Calculated properties

According to r²SCAN, CeCu2Si2 (I4/mmm) has a volume of 16.1 Å³ per atom. In the lab, CeCu2Si2 (I4/mmm) shows a volume of 16.59 Å³/atom (198 K, diffraction).

According to r²SCAN, CsRb5BaBi4Zr4O18 (P3m1) has a volume of 18.0 Å³ per atom.

At the r²SCAN level, Mn5PdS8 (F-43m) shows a volume of 18.2 Å³ per atom.

According to PET-MAD-S 1.6 (machine-learned potential), BaSrNiGa (R3m) (2 GPa) has a volume of 31.2 Å³ per atom.

According to GGA-PBEsol, In4BNAs4 (R3m) has a volume of 22.4 Å³ per atom.

At the PET-MAD-S 1.6 (machine-learned potential) level, Ag4Au5Zn (P2/m) (uniaxial [100] strain of -0.5%) shows a volume of 17.3 Å³ per atom.

According to r²SCAN+rVV10, Cs3ScAs2 (Ibam) has a volume of 39.6 Å³ per atom.

According to r²SCAN, TlBC4N4 (I41/a) has a volume of 17.8 Å³ per atom.